Simulation summary

DFT (r2SCAN) predicts that tetragonal IrNi3Ca2As4 (P-4m2, No. 115) has a μ_0M_s of 0.055 T and a P(E_F) of -11 %.

r²SCAN+U predicts that tetragonal CrNiMg6O8 (P4/mmm, No. 123) has a μ_0M_s of 0.42 T and a P(E_F) of -27 %.

DFT (r2SCAN) gives cubic WVNbTi (F-43m, No. 216) a μ_0M_s of 0.45 T and a P(E_F) of -28 %.

r²SCAN+U predicts that monoclinic MoMg3Cs2F12 (C2/m, No. 12) has a μ_0M_s of 0.082 T.

r²SCAN+U gives triclinic Mn5NbP6O24 (P1, No. 1) a μ_0M_s of 0.15 T.

r²SCAN+U+rVV10 predicts that monoclinic TlCuSO5H (P21/m, No. 11) has a μ_0M_s of 0.10 T.

DFT (r2SCAN) predicts that orthorhombic CsEuB3H12 (P21212, No. 18) has a μ_0M_s of 0.43 T.

r²SCAN+rVV10 gives trigonal NpU2Cs3S9 (P-3m1, No. 164) a μ_0M_s of 0.027 T.

DFT (r2SCAN) predicts that monoclinic V4SrO8 (C2/m, No. 12) has a μ_0M_s of 0.40 T and a P(E_F) of 100 %.

r²SCAN+U predicts that Mg30CoHfO32 (P4/mmm) has a μ_0M_s of 0.058 T.

DFT (r2SCAN) predicts that CrFe2Rh9 (P4/mmm) has a μ_0M_s of 0.48 T and a P(E_F) of -22 %.

r²SCAN+rVV10 gives triclinic MnCsS3 (P-1, No. 2) a μ_0M_s of 0.26 T and a P(E_F) of 100 %.

DFT (r2SCAN) gives tetragonal Ni3MnCa2As4 (P-4m2, No. 115) a μ_0M_s of 0.27 T and a P(E_F) of -5 %.

DFT (r2SCAN) predicts that orthorhombic GaNi5 (Cmmm, No. 65) has a μ_0M_s of 0.41 T and a P(E_F) of -50 %.

DFT (r2SCAN) gives tetragonal Ni5Co4Fe4 (I4/m, No. 87) a μ_0M_s of 1.83 T and a P(E_F) of -52 %.

DFT (r2SCAN) predicts that V5Mn4Ir (P4/mmm) has a μ_0M_s of 0.006 T and a P(E_F) of 1 %.

DFT (r2SCAN) predicts that hexagonal In2IrZr6 (P-62m, No. 189) has a μ_0M_s of 0.063 T and a P(E_F) of -18 %.

r²SCAN+U+rVV10 predicts that monoclinic PuFeCsCl6 (C2, No. 5) has a μ_0M_s of 0.038 T.

DFT (r2SCAN) predicts that orthorhombic PtNi (Cmm2, No. 35) has a μ_0M_s of 0.51 T and a P(E_F) of -58 %. Experimentally, Ni0.5Pt0.5 (alloy, Fm-3m) has a saturation moment per atom of 0.22 μB (average moment per atom).

r²SCAN+rVV10 predicts that triclinic C14H20CuN10O8 (P-1, No. 2) has a μ_0M_s of 0.024 T.

r²SCAN+rVV10 predicts that triclinic C20H20MnN2O8 (P-1, No. 2) has a μ_0M_s of 0.13 T.

DFT (r2SCAN) predicts that monoclinic MgCaSr4 (C2/c, No. 15) has a μ_0M_s of 0.008 T.

r²SCAN+rVV10 predicts that Rb2U2ZrSe6 (C2/m) has a μ_0M_s of 0.20 T and a P(E_F) of 100 %.

DFT (r2SCAN) gives antiperovskite ZnCo3C a μ_0M_s of 0.00 T and a ferromagnetic stabilization energy relative to the lowest competing magnetic order of -7 meV per magnetic atom.